Calculated properties

r2SCAN+U predicts that monoclinic Fe₃Ge₂O₈ (P2₁/c) (at T = 300 K) has a lattice thermal conductivity (a) of 6.3 W/(m K), a lattice thermal conductivity (b) of 7.5 W/(m K) and a lattice thermal conductivity (c) of 6.2 W/(m K).

r2SCAN+U predicts that rhombohedral Co₂NaO₆Te (R3) has an energy above hull of 31 meV/atom, a density of 5.57 g/cm³ and a formation energy with spin-orbit coupling of -1.373 eV/atom.

r2SCAN+U gives a substitutionally disordered alloy of Ni₀.₃₇₅Mg₀.₆₂₅WO₄ (P2/c) an interaction parameter of 0.014 eV per shared site, a density of 7.27 g/cm³ and a volume above Vegard's law of 0.0 %.

PET-OMat-S+D3(BJ) (machine-learned potential) gives monoclinic BrI₃Mg₄S₂ (Cm) (in the Mg₄Se₂I₃Br lattice) a bulk modulus of 15 GPa.

DFT (PBEsol) predicts that hexagonal LaInO₃ (lanthanum indate) (P6₃/mmc) (biaxially strained by -2.4% in the (0001) plane) has a lowest optical phonon at the zone centre (negative if imaginary) of 65.86 cm⁻¹.

HSE06 hybrid DFT predicts that monoclinic ordered PbS₀.₂₅Te₀.₇₅ (C2/m) (uniaxially strained by -1.5% along [010]) has a calculated smallest direct gap of 1.126 eV.

r2SCAN meta-GGA gives tetragonal CrMgZr (P4/nmm) a resistivity times mean free path along worst axis of 237 ×10⁻¹⁶ Ω m².

As measured, BiNbO4 (P-1) has a volume of 13.55 Å³/atom (diffraction). r2SCAN meta-GGA gives BiNbO4 (C2) a volume of 15.5 Å³ per atom.